Simulation summary

Calculations on RuPtP6 (Pn-3) with HSE06 yield a computed E_g (direct) of 0.10 eV.
With r2SCAN, we obtain for monoclinic CuZnGe2O6 (No. 15) a computed E_g (direct) of 1.14 eV.
With HSE06, we obtain for tetragonal Rb3VCl7 (No. 127) a computed E_g (direct) of 2.01 eV.
Calculations on rhombohedral Ca3Mn4Bi4Te (No. 166) with HSE06 yield a computed E_g (direct) of 1.40 eV.
Calculations on InGa3O6 (Cm) with GW (G0W0@r²SCAN) yield a computed E_g (direct) of 4.17 eV, a quasiparticle renormalization factor Z at the VBM of 0.77, a QP weight at the CBM of 0.84, a computed E_g (with SOC) of 3.89 eV and a computed minimum direct band gap with spin-orbit coupling of 4.17 eV. In the lab, (In0.25Ga0.75)2O3 (alloy) shows a band gap of 4.55 eV (PLD film). In the lab, In0.5Ga1.5O3 (alloy, monoclinic beta-Ga2O3 type (dominant), C2/m) shows a band gap of 4.55 eV (film).
Calculations on orthorhombic FrRb2PtO2 (No. 58) with HSE06 yield a computed E_g (direct) of 1.71 eV.
Calculations on monoclinic Bi2InO4F (No. 12) with HSE06 yield a computed E_g (direct) of 3.45 eV, a computed E_g (with SOC) of 3.16 eV and a computed minimum direct band gap with spin-orbit coupling of 3.22 eV.
With HSE06, we obtain for KB4CN3 (Cmcm) a computed E_g (direct) of 2.60 eV.
With HSE06, we obtain for trigonal ScGaN2 (No. 156) a computed E_g (direct) of 3.71 eV and a computed E_g (with SOC) of 3.70 eV.
Calculations on monoclinic CoTaSe2 (No. 14) with HSE06 yield a computed E_g (direct) of 0.25 eV.
Calculations on ScMo2O6 (P21) with r²SCAN+U yield a computed E_g (direct) of 1.10 eV.
With HSE06, we obtain for BaSnS2 (P21/c) a computed E_g (direct) of 2.55 eV, a computed E_g (with SOC) of 2.36 eV and a computed minimum direct band gap with spin-orbit coupling of 2.53 eV. Experiment gives it a band gap of 2.4 eV (monoclinic).